Calculated properties

crystal  symmetry  system  method  remark  result  experiment
Fe5Ti  F-43m  -  DFT-r2SCAN  -  density 7.10 g/cc; E_compound − E_competing phases 5 meV atom⁻¹; cohesive energy per atom 4.77 eV/atom; Fermi-level density of states 0.41 per eV per atom  -
MnF5 (021) surface  Pnma  terminated by a half-occupied layer of F over F, 2 F, Mn, 2 F, a half-occupied layer of F and F, from the bulk band edges  r2SCAN+rVV10  The electron affinity lies outside the usual range, so it may be wrong  surface EA 9.3 eV  -
KNbO3  P4mm  -4.5% uniaxial strain along [001]  DD-RSH-CAM  -  computed direct band gap 4.439 eV  -
YNaP2O7  P2_1  -  DFT-r2SCAN  -  powder SHG coefficient 0.50 pm/V; largest nonlinear optical coefficient d with fundamental and second harmonic polarised in the same direction 0.87 pm/V; Miller's delta 0.144 pm/V  -
CuTl2KO2  Pnnm  -  r2SCAN+rVV10  -  formation enthalpy -0.8 eV/atom  -
ZrGeTe4  Cmc2_1  -  DFT-HSE06  -  computed Eg^dir 0.76 eV  -
wurtzite GaP  P63mc  -  DFT (LDA)  -  computed direct band gap 1.177 eV  GaP (P63mc): band gap = 2.19 eV (nanostructure, film, 10 K, photoluminescence excitation)
RuNi2Ca4C5  C2/m  -  DFT-r2SCAN  -  occupation n_3d per Ni atom 8.8; barycentre of the filled part of the Ni 3d band referenced to the Fermi energy -2.06 eV; occupation n_4d per Ru atom 7.4; barycentre of the filled part of the Ru 4d band referenced to the Fermi energy -1.77 eV; occupation n_2p per C atom 3.5; barycentre of the filled part of the C 2p band referenced to the Fermi energy -4.60 eV  -
RhAg24Sn7  Imm2  -  DFT-r2SCAN  -  bulk modulus B0 93 GPa  -
NaClO4·2H2O  P-1  -  DFT-HSE06  -  computed Eg (monolayer) 7.58 eV  -
NaFeSe2O8  C2/m  -  r2SCAN+U and HSE06  -  high-frequency dielectric constant 3.09; ionic dielectric constant 6.07; optical index n 1.76; optical birefringence 0.123; reflectance in the transparent region below the gap 0.075; αel 15.7 Å³ per formula unit  -
WAl6Ca4O16  I-43m  -  DFT (LDA)  -  elastic stiffness constant C33 114 GPa; elastic stiffness constant C44 53.4 GPa; elastic stiffness constant C66 53.4 GPa  -
wurtzite MgSe  P6_3mc  mobile electrons  HSE06+SOC  -  Seebeck coefficient at 300 K and a carrier concentration of 1e+18 cm⁻³ -294 μV/K; Seebeck coefficient at 300 K and a carrier concentration of 1e+19 cm⁻³ -120 μV/K; Seebeck coefficient at 300 K and a carrier concentration of 1e+20 cm⁻³ -31 μV/K  -
ScBaLiTe3  Cmcm  -  r2SCAN+rVV10 shifted to the HSE06 gap  -  computed onset–gap separation (E_onset − E_gap) 0.55 eV; E_onset (direct absorption, α = 10/μm) 2.41 eV; direct optical absorption coefficient α at λ = 589 nm 4.7 per μm; ideal solar cell efficiency η (thickness L = 0.5 μm, direct absorption) 17.7 %  -
Y2CaS3O  Cm  -  DFT-HSE06  -  wavenumber of the lowest-lying optical phonon at the Brillouin zone centre (negative if imaginary) 96.68 cm-1  -
MnSmCsSe3  Cmcm  -  r2SCAN+DMFT at 600 K  4f levels left out  magnetic-ion character at the poorer band edge in DMFT, set to 0 if gapless or if a wide band determines the gap 21 %  -